formula & symmetry & functional & volume [A^3/atom] & experimental value \\
\hline
Cu(OH)Cl & P21/c & r2SCAN & 12.8 & volume 12.85 Å³/atom (diffraction) \\